Within r²SCAN, triclinic CdMo6S8 [No. 2] is found to have a magnetic moment of 0.00 Bohr magnetons per atom. cubic Ra2MgPdH6 [No. 225] was studied in r²SCAN, where its highest zone-centre vibrational wavenumber excluding the longitudinal-optical (LO) shift equals 866 cm-1. Within r2SCAN+rVV10, BiBrF2 [P-3m1] is found to have an enthalpy of formation of -1.96 eV/atom. tetragonal CrSbO4 (chromium antimonate) [No. 109] was studied in r2SCAN+U, averaged at 300 K, where its direction-averaged hole mass equals 3.04 m0. CsCl-type LiAg was studied in r²SCAN, where its density equals 6.14 g cm⁻³, its energy relative to competing phases equals 11 meV per atom, its cohesive energy equals 2.38 eV/atom and its N(EF) equals 0.28 per eV per atom. In experiments on it, the density is 5.99 g/cm³ (CsCl type). Within r²SCAN, orthorhombic Na3PO4 (tribasic sodium phosphate) [No. 31] is found to have a V/N of 13.6 Å3/atom. hexagonal KLaSe2 [No. 194] (temperature: 300) was studied in Boltzmann equation in r2SCAN+rVV10, where its r²SCAN+rVV10 κl,avg at T = 300 K equals 4.20 W/m-K, its lattice thermal conductivity along the least conductive direction at 300 K (BTE, r2SCAN) equals 1.68 W/m-K, its κL,max/κL,min at 300 K (r2SCAN, BTE) equals 3.21, its mean fractional phonon linewidth at T = 300 K from r²SCAN Boltzmann transport calculations equals 1.1 % and its Wigner coherence term as a fraction of the total lattice thermal conductivity at 300 K (r2SCAN, Boltzmann transport) equals 2 %. Within r²SCAN, NaCl-type hafnium monocarbide is found to have an electronic density of states near the Fermi level (within about 0.4 eV) of 0.129 states/eV per atom, an isotropically averaged Drude plasma energy of 3.670 eV and a ρ0λ averaged over transport directions of 27.98 10⁻¹⁶ Ω m². Within GGA-PBEsol, rhombohedral GaIn3N4 [No. 166] is found to have a wavenumber of the lowest-lying optical phonon at the Brillouin zone centre (negative if imaginary) of 86.11 cm-1. NaVMoO6 [P-1] was studied in r²SCAN, where its optical dielectric constant equals 3.90, its lowest Γ-point optical vibrational wavenumber equals 84 cm-1, its max. Gamma-point phonon frequency (incl. LO/TO splitting) equals 1025 cm-1, its lowest polar transverse optical phonon frequency ωTO equals 125 cm-1 and its birefringence in the static limit equals 1.70. Within r²SCAN, orthorhombic CaCoGe2 [No. 63] is found to have a density of 5.59 g cm⁻³, an energy relative to competing phases of 44 meV per atom, a cohesive energy of 4.06 eV/atom and a N(EF) of 0.55 per eV per atom. ZrTiSi4 [F222] was studied in GGA-PBEsol, where its enthalpy of formation equals -0.63 eV/atom. Within GGA-PBEsol, MgCd2Te3 [I-4m2] is found to have a B0 of 40 GPa. cubic NbH (niobium monohydride) [No. 225] was studied in r²SCAN, where its enthalpy of formation equals -0.15 eV/atom. monoclinic Sr2ZrHfO6 [No. 12] was studied in GGA-PBE, where its effective mass of electrons equals 0.63 m0. cubic Ni3Ga [No. 221] was studied in PBEsol+DMFT at 600 K with a fixed double counting, where its magnetic-ion contribution to the states at the poorer edge of the DMFT gap (0 if there is no gap or a wide band sets it) equals 0.0 %. cubic Li2CuPb [No. 216] was studied in LDA, where its wavenumber of the lowest-lying optical phonon at the Brillouin zone centre (negative if imaginary) equals 141.6 cm-1. Within r²SCAN, monoclinic Sr2TiSnO6 [No. 14] is found to have a density of 5.78 g cm⁻³, an energy relative to competing phases of 7 meV per atom and a cohesive energy of 5.82 eV/atom. Within r²SCAN, tetragonal Na2MnP [No. 129] is found to have a highest magnetic moment on any atom of 3.74 μ_B, a magnetisation μ0M of 0.00 T, a magnitude of the spin polarization at the Fermi level of 0.0 % and an energy advantage of parallel spin alignment over the best alternative arrangement of -502 meV per magnetic atom. Within MACE-MPA-0+D3(BJ) (machine-learned potential), a 2D form of rhombohedral GaS (gallium monosulfide) [No. 166] (1L nanosheet) is found to have an energy of cleavage of 0.31 J m-2. Within PET-MAD-S 1.6+D3(BJ) (machine-learned potential), a 2D form of CdCl2-type magnesium dichloride (3-layer-thick film) is found to have an energy of cleavage of 0.22 J m-2. B19 WIr [No. 51] was studied in GGA-PBEsol, where its cell parameter a equals 4.441 Å, its lattice constant b equals 2.756 Å, its cell length c equals 4.807 Å, its density equals 21.22 g cm⁻³ and its mean NN distance equals 2.712 Å. As measured, it has a = 4.452, b = 2.76, c = 4.811 Å (diffraction, on the paper's own axes). Within r²SCAN, MgPtAs [F-43m] is found to have an enthalpy of formation of -0.67 eV/atom. Within r²SCAN, galena (lead sulphide) [No. 225] is found to have a B0 of 58 GPa. When it is measured, the bulk modulus is 62 GPa (298 K, adiabatic). Within r²SCAN, trigonal KGeIO6 [No. 149] (remark: without LO-TO splitting) is found to have a highest phonon wavenumber at q = 0 (without LO–TO splitting) of 716 cm-1. orthorhombic Ba2GeTcO6 [No. 65] (double counting: following, kelvin: 600) was studied in PBEsol+DMFT at 600 K, paramagnetic, where its DMFT gap in the paramagnetic phase equals 0.9 eV, its largest screened local moment along one axis from paramagnetic DMFT equals 2.6 μ_B and its largest DMFT instantaneous on-site magnetic moment (z component) equals 2.81 μ_B. orthorhombic Er3Ni2Al2Si2 [No. 38] was studied in GGA-PBEsol (remark: 4f moments left out), where its magnetic moment equals 0.00 Bohr magnetons per atom. Within r2SCAN+rVV10, hexagonal Sn2MoS2 [No. 187] is found to have an enthalpy of formation of -0.53 eV/atom. orthorhombic Cs2KMnO4 [No. 36] was studied in r2SCAN+U (remark: the magnetic order is undecided), where its highest magnetic moment on any atom equals 1.55 μ_B, its magnetisation μ0M equals 0.00 T and its energy advantage of parallel spin alignment over the best alternative arrangement equals 0.0 meV per magnetic atom. Within GGA-PBEsol, trigonal CaMg2As2 [No. 164] is found to have a cell parameter a of 4.338 Å, a cell length c of 7.041 Å, a density of 3.453 g cm⁻³, a mean NN distance of 2.722 Å, a min. As–1NN distance of 2.640 Å and a longest As–X distance (X = first-shell neighbor) of 3.048 Å. In experiments on it, a = 4.34, c = 7.13 Å (CaAl2Si2 type, trigonal, literature diffraction) and the density is 3.4 g/cm³ (Al2CaSi2 type, X-ray density). Within GGA-PBEsol, rhombohedral Pd2PbSn3 [No. 160] is found to have a V/N of 23.0 Å3/atom. Within HSEsol, orthorhombic K3NbO2S2 [No. 42] is found to have a computed energy gap of 4.19 eV.